Computed values

a-Si₂₂.₆K₉.₄Mg₉O₅₈.₉ / r²SCAN+rVV10 (remark: a learned potential made the glass; this method failed its lab check; its conductivities tend to be low) / AF thermal conductivity at 300 K: 0.739 W m-1 K-1 / thermal diffusivity α at 300 K: 0.398 mm²/s
Tc₂Ru₅Ir in Amm2 / r2SCAN / Tc 4d orbital occupancy per atom: 5.9 / centre of gravity of the occupied Tc 4d states with respect to the Fermi energy: -3.16 eV / Ru 4d orbital occupancy per atom: 7.2 / centre of gravity of the occupied Ru 4d states with respect to the Fermi energy: -3.19 eV / Ir 5d orbital occupancy per atom: 7.8 / centre of gravity of the occupied Ir 5d states with respect to the Fermi energy: -3.93 eV
Be₂SeS in I-42d, (102) facet, terminated by Be₂SeS over Be₂SeS / r2SCAN / specific surface energy: 0.6 J/m2
MgHfO₃ in R-3, neutral hafnium-site vacancy, 40-atom host supercell / HSE06 / calculated largest gap near EF: 3.923 eV / calculated electronic gap between occupied and empty levels: 0.000 eV / total spin magnetic moment of the cell: 4 Bohr magnetons / maximum local spin moment: 0.758 Bohr magnetons
Ba₄In₂Te₂Se₅ in P4/mbm, selenium-site vacancy, Wyckoff site 2a, x = 0, y = 0, z = 0 / r²SCAN+rVV10 with HSE06 band edges / unpaired-spin count for q = +2: 0.00 / unpaired-spin count for q = +1: 1 / unpaired-spin count for q = 0: 0.00
Sc₃MnGa₅ in Amm2 / r2SCAN / net spin moment: 0.0 μB per atom
grossite CaAl₄O₇ (100) with a TaN (10-10) (P-62m) overlayer / r²SCAN+rVV10 / minimum atom–atom distance between film and substrate: 1.98 Å / interfacial dipole: 1.58 eV
CaNbO₃ in Pnma / r2SCAN / F_vib(50 K): 60 meV atom⁻¹ / F_vib(100 K): 59 meV atom⁻¹ / F_vib(200 K): 50 meV atom⁻¹ / F_vib(298 K): 33 meV atom⁻¹ / F_vib(600 K): -56 meV atom⁻¹ / F_vib(1000 K): -230 meV atom⁻¹
B1 ZrC / LAK / ΔEf: -0.9 eV per atom; vs lab value: formation enthalpy = -192 kJ/mol
Mn₄InAl in Cmmm / PBEsol / K0: 194 GPa
zinc blende ZnPo / HSE06 / calculated direct gap Eg^dir: 0.42 eV / calculated Eg^SOC: 0.00 eV / mass density: 7.10 g/cm³ / E_compound − E_competing phases: -366 meV atom⁻¹; vs lab value: density = 7.2 g/cm³ (sphalerite)
GeTeSe in P1 / r²SCAN+rVV10 / rigidity modulus: 9.9 GPa / Young's modulus: 25.8 GPa / ν: 0.31 / mass density: 4.99 g/cm³ / bulk modulus under hydrostatic loading: 19.6 GPa / universal elastic anisotropy index: 6.8; vs lab value: GeTeSe (α): density = 5.6 g/cm³
CaHf2Pd9 in P4/mmm / r2SCAN / volume per atom: 16 Å3/atom
Ca₅Cd₃ in P4/mmm / r2SCAN / bare conduction-electron plasma energy Ep: 4.80 eV / lowest bare plasma energy over all polarisations: 4.63 eV / lowest plasmon excitation energy: 8.64 eV / localized surface plasmon resonance quality factor −ε1/ε2 at 633 nm: 2.6 / solar absorptance of an opaque sample: 28 % / daylight transmission at 10 nm thickness: 62 %
ZrCuSiP in P4/nmm / PBEsol / volume per atom: 15 Å3/atom
In₁₀RhS₁₀ in Pbam / r²SCAN+rVV10 / volume per atom: 24 Å3/atom
SrGa2B2O7 in Cmcm, at 300 K / r2SCAN / κ_lat (b axis): 2.7 W m-1 K-1 / κ_lat (c axis): 2.8 W m-1 K-1
Ag₂BiSbS₄ in Imma, sulfur-site vacancy, Wyckoff site 8h, x = 0, y = 0.0, z = 0.75, growth conditions giving the lowest defect formation energy / r²SCAN with HSE06 band edges (remark: further charges may be stable; By its imaginary polar vibration the perfect crystal would distort at 0 K, and these numbers are for the undistorted form) / formation energy E_f of the defect with charge +2 for a Fermi level at the top of the valence band: -0.14 eV / formation energy E_f of the defect with charge +1 for a Fermi level at the top of the valence band: 0.62 eV / formation energy E_f of the defect with charge 0 for a Fermi level at the top of the valence band: 0.69 eV
ZnPb3S4 in Pm-3m / SCAN / DOS within ~0.4 eV of EF: 0.148 states/eV per atom
Ca₂CePuN₄ in P2/m / r2SCAN / E_above_hull: 0.0 meV atom⁻¹ / E_coh: 5.31 eV per atom / mass density: 7.02 g/cm³ / ΔHf (incl. SOC): -1.515 eV per atom
Ti₂VZn₂ in C2/m / r2SCAN / PDOS(EF) of titanium 3d orbitals per eV per atom of Ti: 0.94 / PDOS(EF) of vanadium 3d orbitals per eV per atom of V: 0.76 / PDOS(EF) of zinc 3d orbitals per eV per atom of Zn: 0.015
β-Ga2O3 in C2/m, Be on Ga's site next to Be on Ga's site / HSE06 (remark: the host may rearrange around Be_Ga–Be_Ga(+2)) / binding energy of the complex (Fermi level at the host's own trapped hole's level, positive if bound): 0.32 eV
CaZnO₂ in Pmmn, biaxially strained by -1.2% in the (001) plane / PBEsol / d_max from Zn to its first coordination shell: 2.303 Å / lattice strain perpendicular to the (001) planes: 0.843 %
vacancy-ordered double perovskite Rb2TeCl6 in Fm-3m / r²SCAN+rVV10 / E_above_hull: 0.0 meV atom⁻¹ / E_coh: 2.90 eV per atom / mass density: 3.25 g/cm³ / ΔHf (incl. SOC): -1.551 eV per atom; vs lab value: density = 3.146 g/cm³, formation enthalpy = -1237 kJ/mol, or -1.425 eV/atom (single crystal, 298 K)
HfTaN₂ in P4/mmm / r2SCAN / volume per atom: 11 Å3/atom
SnGeBi₄Te₈ in P2/m, two-dimensional (2D) nanosheet, layer number N = 1 / r²SCAN+rVV10 / cleavage energy Ecl: 0.3 J/m2
TbMoO₄Br in P-1 / r2SCAN / mean Bader charge on terbium atoms: 2.25 e / mean Bader charge on molybdenum atoms: 2.77 e / mean Bader charge on oxygen atoms: -1.08 e / mean Bader charge on bromine atoms: -0.70 e
La₃LuBeS₇ in P6₃ / r2SCAN / K0: 54 GPa
La2Si2O7 in C2/m / r2SCAN / volume per atom: 15 Å3/atom; vs lab value: La2Si2O7 (P-1): volume = 13.17 Å³/atom (diffraction)
YCo₃O₆ in Pnma / r2SCAN / K0: 226 GPa
Cu₂MgSiS₄ in Pmn2₁ / the study of doping limits (r²SCAN, against HSE06's band edges) / n-type Fermi-level pinning position below the conduction band edge: 1.94 eV / p-type doping limit above the VBM: 0.21 eV / min(n-type doping limit below CBM, p-type doping limit above VBM): 0.21 eV
CaCu5-type LaNi₅ / r2SCAN (remark: metallic, and in good metals electrons carry most of the heat) / B/G ratio: 2.36 / longitudinal wave velocity: 5.18 km/s / S-wave velocity VS: 2.70 km/s / average elastic wave velocity vm: 3.02 km/s / θD: 373 K / lower limit of lattice thermal conductivity: 1.0 W m-1 K-1; vs lab value: Debye temperature = 341 K (calorimetric, specific heat between 1.6 and 4 K)